DFT results

| Formula | Symmetry | System | expt. | Theory | Remark | Result |
|---|---|---|---|---|---|---|
| SrSb2Se4 | Cmcm, orthorhombic | - | - | r2SCAN+rVV10 | - | calculated SOC-corrected minimum direct gap 0.13 eV |
| YLaO2Br2 | P4mm, tetragonal | - | - | r2SCAN+rVV10 | - | splitting of the top two valence bands 0.00 eV |
| HgCuAgGeSe4 | Ama2, orthorhombic | -2.4% uniaxial strain along [100] | - | r2SCAN meta-GGA | - | electronic density of states near the Fermi level (within about 0.4 eV) 0.363 states/eV per atom; E_strain 1.391 meV atom⁻¹; longitudinal stress in uniaxial tension (+) or compression (−) -0.806 GPa |
| intermetallic Ni6Rh2Zn | C2/m, monoclinic | - | - | r2SCAN meta-GGA | - | heat of formation -0.06 eV/atom |
| intermetallic CrNiPdPt | I-4m2, tetragonal | - | - | r2SCAN meta-GGA | - | shear elastic modulus 90.6 GPa; Young's modulus 234 GPa; Poisson's ratio 0.29; mass per unit volume 12.5 g/cm3; incompressibility K 188 GPa; universal elastic anisotropy index 0.66 |
| MgCdZn2Te4 (magnesium cadmium zinc telluride) | I-42m, tetragonal | - | - | at 0 K, r2SCAN | - | largest component of the clamped Pockels tensor 4.44 pm/V; maximum clamped n³r/ε (ε along the applied field) 8.30 pm/V; clamped n³r along the optimal direction 80.9 pm/V |
| Y2ScInN (yttrium scandium indium nitride) | P4/mmm, tetragonal | - | - | r2SCAN meta-GGA | metallic, and in good metals electrons carry most of the heat | K/G 1.34; longitudinal wave velocity 5.88 km s⁻¹; transverse sound velocity 3.60 km s⁻¹; v_m 3.97 km s⁻¹; Θ_D 430 K; minimum lattice contribution to the thermal conductivity 0.96 W/(m K) |
| CuZnAl4 | I41/amd | - | - | r2SCAN meta-GGA | - | L* 80; CIELAB red-green coordinate a* -6; color parameter b* -16; colour coordinate C* (CIELAB) 18 |
| LaY3O6 (lanthanum yttrium oxide) | C2, monoclinic | Va_O, site 4c at 0.11 0.4 0.7 | - | HSE06 hybrid DFT | further charges may be stable | ε(+2/+1) − E_v 3.03 eV; E_c − ε(+2/+1) 2.16 eV; ε(+1/0) − E_v 4.07 eV; E_c − ε(+1/0) 1.12 eV |
| Sc8As4S3 | C2/m, monoclinic | (001) facet | - | r2SCAN meta-GGA | - | surface energy σ 0.69 J m⁻² |
| Sc4Al3N7 (scandium aluminum nitride) | C2/m, monoclinic | - | - | HSE06 hybrid DFT | - | calculated largest gap near E_F 1.764 eV; calculated ε(lowest unoccupied) − ε(highest occupied) 1.764 eV |
| zinc-blende CdTe | F-43m | Ru on Cd's site | - | r2SCAN+rVV10 with HSE06 band edges | - | zero-phonon line for electron capture in charge state +1 0.88 eV; d_FC (electron capture, initial charge state +1) 0.22 eV; mean phonon energy ħω for electron capture at q = +1 14 meV; lower bound on the Huang–Rhys factor S for electron capture in charge state +1 15.2; classical activation energy for non-radiative electron capture by a centre of charge +1 0.50 eV; PL band maximum ħω_max for radiative capture of a CBM electron in charge state +1 0.66 eV |
| intermetallic CaCu2Al10 | Fmmm, orthorhombic | - | - | r2SCAN meta-GGA | - | reflectance at 450 nm 78 %; reflectance at 550 nm 77 %; reflectance at 633 nm 77 %; reflectance at 650 nm 78 % |
| AgCl (silver chloride) | P63/mmc, hexagonal | - | AgCl (Fm-3m): band gap = 3.28 eV | HSE06 hybrid DFT | - | calculated band-gap energy 2.81 eV |
| Zn(N3)2 | P21/c | N vacancy, site 4e at 0.41 0.57 0.82, in equilibrium with the phases into which the crystal would decompose | - | r2SCAN+rVV10 with HSE06 band edges | - | formation energy with the Fermi level at midgap -0.54 eV |
| CoAl6Ge2 (cobalt aluminum germanide) | P-62m, hexagonal | - | - | r2SCAN meta-GGA | - | product of resistivity and electron mean free path along the least favourable axis 30.6 ×10⁻¹⁶ Ω m² |
| 2H delafossite AlAgO2 | - | neutral Va_Al, Al-rich | - | r2SCAN meta-GGA | - | formation energy of the unrelaxed defect 12.94 eV; ΔM_net 3 μ_B |
| CaSn2Ge (calcium tin germanide) | P4/mmm, tetragonal | - | - | r2SCAN meta-GGA | - | Ca-site V_zz 0.23 ×10²¹ V/m²; η_Q(Ca) 0.00; size of the Ca NMR quadrupolar coupling C_Q 0.225 MHz; highest ν_NQR(Ca) 0.048 MHz; Sn-site V_zz 12.9 ×10²¹ V/m²; η_Q(Sn) 0.26 |
| Re2AlGaSi2 | P21/m | 2 + 2 superlattice | - | HSE06 hybrid DFT | - | calculated band-gap energy 0.95 eV |
| Co2V3WP6O24 | P1, triclinic | - | - | r2SCAN+U | - | mean Bader charge on cobalt atoms 1.52 e; mean Bader charge on vanadium atoms 2.08 e; mean Bader charge on tungsten atoms 2.99 e; mean Bader charge on phosphorus atoms 3.90 e; mean Bader charge on oxygen atoms -1.49 e |
| K3Sc2PaS6 (potassium scandium protactinium sulfide) | C2/m, monoclinic | - | - | r2SCAN meta-GGA | - | Fermi-level DOS including spin-orbit effects 0.48 per eV per atom |
| zinc blende SiC | - | P_Si–N_C | - | HSE06 hybrid DFT | - | total spin moment for q = +2 0 μ_B; total spin moment for q = 0 0 μ_B |
| C10H8O2 | P21, monoclinic | - | - | r2SCAN+rVV10 | - | distance to the convex hull 183 meV atom⁻¹; cohesive energy 5.28 eV/atom; mass per unit volume 1.48 g/cm3 |
| zinc blende BP | F-43m, cubic | - | volume = 11.68 Å³/atom (diffraction) | r2SCAN+rVV10 | - | V/N 11.6 A^3/atom |
| C14H4S12 | P-1, triclinic | at 2 GPa | - | HSE06+D3 | - | calculated band-gap energy 1.79 eV |
| AlZrBr7 | Pc | - | - | r2SCAN+rVV10 shifted to the HSE06 gap | - | energy at which direct absorption first reaches 1 per micrometre 4.25 eV; calculated energy difference ΔE (absorption onset minus band gap) 0.02 eV; energy at which direct absorption first reaches 10 per micrometre 4.32 eV; α_direct at λ = 589 nm 0.00 per μm; maximum theoretical PV efficiency for a 0.5-micrometer-thick absorber (direct absorption only) 0.0 % |
| intermetallic MgPd2Ga5 | Immm, orthorhombic | - | - | r2SCAN meta-GGA | - | unscreened plasma energy of the conduction electrons 5.81 eV; minimum Drude plasma frequency over polarization directions 4.86 eV; lowest plasmon frequency 14.45 eV; LSPR quality factor −ε′/ε″ (λ = 633 nm) 0.62; solar absorptivity of the opaque material 29 %; VLT (10 nm film) 19 % |
| Cs3RuBr7 (cesium ruthenium bromide) | P4/mbm, tetragonal | - | - | r2SCAN+rVV10 | - | heat of formation -1.32 eV/atom |
| Bi3S4 (bismuth sulfide) | C2/m, monoclinic | - | - | HSE06 hybrid DFT | doubtful: it includes the strain energy of another functional's geometry | heat of formation -0.20 eV/atom |
| Ta9N4 (tantalum nitride) | R-3m, rhombohedral | - | - | r2SCAN meta-GGA | - | shear elastic modulus 121 GPa; Young's modulus 319 GPa |
| amorphous Sn8Se92 | - | - | - | r2SCAN+rVV10 | a learned potential made the glass; this method failed its lab check; its conductivities tend to be low | Allen–Feldman thermal conductivity κ_AF at T = 100 K 0.122 W/(m K); Allen–Feldman thermal conductivity κ_AF at T = 150 K 0.128 W/(m K); Allen–Feldman thermal conductivity κ_AF at T = 200 K 0.130 W/(m K); Allen–Feldman thermal conductivity κ_AF at T = 250 K 0.131 W/(m K); Allen–Feldman thermal conductivity κ_AF at T = 400 K 0.133 W/(m K); Allen–Feldman thermal conductivity κ_AF at T = 500 K 0.133 W/(m K) |
| OsSi4P4 | P1, triclinic | - | - | r2SCAN meta-GGA | - | wavenumber of the lowest-lying optical phonon at the Brillouin zone centre (negative if imaginary) 188.8 cm-1; direction-averaged optical dielectric constant 13.15; isotropically averaged refractive index n(λ → ∞) 3.627 |